Within r²SCAN+D3(BJ), NbBTe (space group R-3m) is found to have a V/N of 16.8 Å³/atom.
Experimentally, unstrained LiNi2P2 (I4/mmm) has a volume of 13.04 Å³/atom (diffraction). Within PET-OMat-S (machine-learned potential), LiNi2P2 (space group I4/mmm) (+4.5% biaxial strain in the (001) plane) is found to have a V/N of 13.8 Å³/atom.